Calculated properties

Crystal & Space group & Method & Remark & Result & measured \\
\hline
Ca3Co2O5 & P-3m1 & r2SCAN+U & - & calculated smallest valence-to-conduction band separation at the same k-point 2.55 eV & - \\
RbAl3P6O20 & No. 20 & hybrid DFT (HSE06) & - & calculated smallest valence-to-conduction band separation at the same k-point 7.57 eV; calculated fundamental gap including spin–orbit effects 7.55 eV & - \\
Na2LiHgF6 & P1 & hybrid DFT (HSE06) & - & calculated smallest valence-to-conduction band separation at the same k-point 1.68 eV; calculated fundamental gap including spin–orbit effects 1.57 eV & - \\
cesium barium neptunium selenide (Cs2BaNpSe4) & No. 10 & hybrid DFT (HSE06) & - & calculated smallest valence-to-conduction band separation at the same k-point 1.90 eV & - \\
Rb2SCl4 & No. 139 & r2SCAN+rVV10 & - & calculated smallest valence-to-conduction band separation at the same k-point 2.55 eV & - \\
Li6CoBr6Cl2 & R-3m & hybrid DFT (HSE06) & - & calculated smallest valence-to-conduction band separation at the same k-point 3.77 eV & - \\
K2CuMn2(SH)S3 & No. 8 & hybrid DFT (HSE06) & - & calculated smallest valence-to-conduction band separation at the same k-point 3.39 eV & - \\
K2AgP & Cmcm & hybrid DFT (HSE06) & - & calculated smallest valence-to-conduction band separation at the same k-point 1.95 eV; calculated fundamental gap including spin–orbit effects 1.82 eV & - \\
cesium rubidium manganese chloride (CsRb2Mn3Cl9) & No. 166 & hybrid DFT (HSE06) & - & calculated smallest valence-to-conduction band separation at the same k-point 5.28 eV & - \\
HfZrCo2Sb2 & Pm & hybrid DFT (HSE06) & - & calculated smallest valence-to-conduction band separation at the same k-point 1.51 eV; calculated fundamental gap including spin–orbit effects 1.51 eV; calculated direct band gap with SOC 1.51 eV & - \\
Sr4SnS5 & I4 & GW (G0W0@r2SCAN) & - & calculated smallest valence-to-conduction band separation at the same k-point 3.46 eV; Z factor at the valence band edge 0.78; CBM quasiparticle weight Z 0.82; calculated fundamental gap including spin–orbit effects 3.21 eV; calculated direct band gap with SOC 3.41 eV & - \\
wadsleyite (Mg2SiO4) & - & hybrid DFT (HSE06) & - & calculated smallest valence-to-conduction band separation at the same k-point 6.64 eV & Mg2SiO4 (forsterite, olivine, Pnma): band gap 8.8 eV (approximate) \\
magnesium gallium rhodium oxide (MgGaRhO4) & No. 91 & hybrid DFT (HSE06) & - & calculated smallest valence-to-conduction band separation at the same k-point 3.14 eV; calculated fundamental gap including spin–orbit effects 3.15 eV & - \\
lithium scandium bromide (Li3ScBr6) & No. 5 & hybrid DFT (HSE06) & - & calculated smallest valence-to-conduction band separation at the same k-point 4.55 eV; calculated fundamental gap including spin–orbit effects 4.34 eV; calculated direct band gap with SOC 4.50 eV & - \\
lanthanum copper plutonium sulfide (LaCuPuS4) & No. 2 & hybrid DFT (HSE06) & - & calculated smallest valence-to-conduction band separation at the same k-point 1.60 eV & - \\
cesium rubidium neodymium fluoride (Cs2RbNdF6) & No. 14 & hybrid DFT (HSE06) & 4f levels left out & calculated smallest valence-to-conduction band separation at the same k-point 8.31 eV & - \\
neptunium vanadium iodide (NpVI6) & No. 162 & hybrid DFT (HSE06) & - & calculated smallest valence-to-conduction band separation at the same k-point 1.80 eV & - \\
rubidium potassium manganese bromide (RbKMn2Br6) & No. 15 & hybrid DFT (HSE06) & - & calculated smallest valence-to-conduction band separation at the same k-point 4.88 eV & - \\
Pb2Te2O7 & Cm & hybrid DFT (HSE06) & - & calculated smallest valence-to-conduction band separation at the same k-point 3.69 eV; calculated fundamental gap including spin–orbit effects 3.29 eV; calculated direct band gap with SOC 3.54 eV & - \\
spinel ZnIn2O4 & - & hybrid DFT (HSE06) & - & calculated smallest valence-to-conduction band separation at the same k-point 2.99 eV; calculated fundamental gap including spin–orbit effects 2.97 eV; ρ 6.71 g/cm3; E_hull (compound itself excluded from the hull) 29 meV/atom & - \\
LaCuNb2O7Br & No. 123 & r2SCAN+U & - & calculated smallest valence-to-conduction band separation at the same k-point 0.98 eV & - \\
KSrPSe4 & P21/m & hybrid DFT (HSE06) & - & calculated smallest valence-to-conduction band separation at the same k-point 2.49 eV; calculated fundamental gap including spin–orbit effects 2.49 eV & - \\
Ta4Ni5Sn5 & I-4 & hybrid DFT (HSE06) & - & calculated smallest valence-to-conduction band separation at the same k-point 0.97 eV; calculated fundamental gap including spin–orbit effects 0.61 eV; calculated direct band gap with SOC 0.94 eV & - \\
C11H18O3S2 & P21 & hybrid DFT (HSE06) & - & calculated smallest valence-to-conduction band separation at the same k-point 5.12 eV; calculated fundamental gap including spin–orbit effects 5.12 eV & - \\
K4AuHCl2 & No. 10 & hybrid DFT (HSE06) & - & calculated smallest valence-to-conduction band separation at the same k-point 3.53 eV; calculated fundamental gap including spin–orbit effects 3.42 eV; calculated direct band gap with SOC 3.42 eV & - \\
CdCN2 & No. 166 & GW (G0W0@r2SCAN) & - & calculated smallest valence-to-conduction band separation at the same k-point 4.18 eV; Z factor at the valence band edge 0.79; CBM quasiparticle weight Z 0.83; calculated fundamental gap including spin–orbit effects 4.16 eV; calculated direct band gap with SOC 4.16 eV & - \\
SiSe & No. 74 & GW (G0W0@HSE06) & - & calculated smallest valence-to-conduction band separation at the same k-point 1.45 eV; Z factor at the valence band edge 0.78; CBM quasiparticle weight Z 0.79; calculated fundamental gap including spin–orbit effects 1.45 eV; calculated direct band gap with SOC 1.45 eV & - \\
thallium cadmium iron fluoride (Tl2CdFeF6) & No. 71 & hybrid DFT (HSE06) & - & calculated smallest valence-to-conduction band separation at the same k-point 2.31 eV; calculated fundamental gap including spin–orbit effects 2.16 eV & - \\
SiO2 & C2/m & hybrid DFT (HSE06) & - & calculated smallest valence-to-conduction band separation at the same k-point 7.35 eV & SiO2 (P42/mnm): optical gap 8.75 eV (single crystal, 290 K, optical absorption threshold) \\
cesium calcium ytterbium antimonide (Cs2CaYbSb2) & No. 115 & hybrid DFT (HSE06) & - & calculated smallest valence-to-conduction band separation at the same k-point 2.03 eV; calculated fundamental gap including spin–orbit effects 1.43 eV; calculated direct band gap with SOC 1.45 eV & - \\
calcium magnesium titanium oxide (CaMg2Ti2O7) & No. 36 & hybrid DFT (HSE06) & - & calculated smallest valence-to-conduction band separation at the same k-point 4.23 eV; calculated fundamental gap including spin–orbit effects 4.20 eV & - \\
sodium chromium zirconium fluoride (NaCrZr2F11) & No. 12 & hybrid DFT (HSE06) & - & calculated smallest valence-to-conduction band separation at the same k-point 3.36 eV & - \\